DFT results

WSeBr4 (space group Cc) by r2SCAN → calculated VBM–CBM gap 1.45 eV
Ta3RhH (space group P4_2/mmc, No. 131) by r2SCAN+rVV10 → crystallographic density Dx 15.31 g/cm3, energy relative to the most stable decomposition products 77 meV per atom, E_coh 6.84 eV per atom, density of states at the Fermi level 0.57 per eV per atom
D022 hafnium trialuminide (space group I4/mmm, No. 139) by PBEsol → basal-plane ρλ 14.88 10⁻¹⁶ Ω m², ρ0 × λ (∥ c) 15.71 10⁻¹⁶ Ω m²
LuTl2 (space group I4/mmm, No. 139) by r2SCAN → V/N 26.5 Å³/atom
HgCdSe2 (space group R3m, No. 160) by PET-OMAD-S (machine-learned potential) → lowest optical phonon frequency at Γ (imaginary shown as negative) 25.47 cm-1
BaCoO2 (space group P3_121, No. 152) by r2SCAN+U → crystallographic density Dx 5.63 g/cm3, energy relative to the most stable decomposition products -2 meV per atom
zinc blende indium(III) phosphide (space group F-43m, No. 216), (001) in-plane biaxial strain of -0.75% by GLLB-SC → direction-averaged hole mass mh (harmonic mean) 0.182 m_0; vs experiment: unstrained InP (F-43m): hole mass = 0.64 m_e (density-of-states)
lithium yttrium fluoride (space group I4_1/a, No. 88) by r2SCAN → V/N 11.9 Å³/atom; vs experiment: volume = 11.93 Å³/atom (diffraction)
In2GaAlN4 (space group Cm, No. 8) by HSE06 → calculated VBM–CBM gap 1.65 eV
rock salt lead(II) selenide, (001) in-plane biaxial strain of -0.8% by LDA → V/N 26.6 Å³/atom; vs experiment: unstrained PbSe (Fm-3m): volume = 28.67 Å³/atom (298 K, diffraction)
Al3GaP4 (space group P-43m, No. 215) by PET-OMAD-S (machine-learned potential) → V/N 20.4 Å³/atom
TlLuS2 (space group P-3m1) by r2SCAN+rVV10 → V/N 24.9 Å³/atom
YAuSi (space group P63/mmc) by r2SCAN → ΔHf -0.92 eV per atom
GaP with 47% GaAs, doped with 10^15.4 cm⁻³ Mg, grown at 600 °C with anion share 0.7 by VASP (PBEsol) → decimal logarithm of the hole number density per cubic centimetre 15.40, acceptor level measured from the valence-band edge 0.0303 eV, μ − μ_sat -0.641 eV
TaNbMo2 (space group Fm-3m, No. 225) by r2SCAN → Debye temperature derived from elastic moduli 342.1 K
zinc blende gallium(III) nitride by PET-OMAD-S (machine-learned potential) → Vickers hardness HV from an empirical formula 15.10 GPa, longitudinal acoustic velocity (polycrystalline average) 7.156 km s⁻¹, polycrystalline transverse sound velocity 4.047 km s⁻¹, Debye temperature derived from elastic moduli 595.6 K; vs experiment: Knoop hardness = 1830 kgf/mm² (zincblende); GaN (P63mc): longitudinal speed of sound = 7.799 km/s (single crystal, average of measured single-crystal elastic constants), transverse speed of sound = 4.44 km/s (from the single-crystal elastic constants); GaN (wurtzite, P63mc): Debye temperature = 636 K (0 K, from elastic constants, derived from measured elastic constants)